Computed values

Within GFN1-xTB (tight binding), hcp silver [P6₃/mmc] (+1% biaxial strain parallel to (0001), zero out-of-plane strain) (remark: without LO-TO splitting) is found to have an ω_max(Γ) of 156 cm-1.
Within hybrid DFT (HSE06), CuSbTe2 [R3m] is found to have a computed Eg^dir of 0.84 eV and a ρ of 6.29 g/cm3.
potassium fluorozirconate (K₂ZrF₆) [C2/c] was studied in DFT (PBE), where its magnetic moment equals 0.00 μB per atom.
Within r2SCAN+rVV10, HfVF8 [C2/c] is found to have a shear modulus of 24 GPa and a Young's modulus of 60 GPa.
Within DFT (PBE), rock-salt lanthanum monoselenide is found to have a DOS near EF (about ±0.2 eV) of 0.531 states/eV per atom and a mean Fermi velocity ⟨vF⟩ of 8.125 10⁵ m/s.
Within DFT (PBEsol), C₃Si [R3m] (biaxial ε∥ = +1.5%, (0001) plane) is found to have a computed Eg of 1.49 eV.
Experiment gives unstrained PdTi2 (I4/mmm) a volume of 16.00 Å³/atom (diffraction). Within MEAM (force field), C11b PdTi₂ (biaxial ε∥ = -0.75%, (001) plane) (remark: doubtful: it relaxed to a cell whose proportions differ from the given one's by over 8%) is found to have an atomic volume of 16.0 Å³/atom.
Within GFN1-xTB (tight binding), S₃SeW₂ [Pmm2] is found to have a lowest optical-branch frequency at the BZ center (negative for an imaginary mode) of 22.96 cm-1.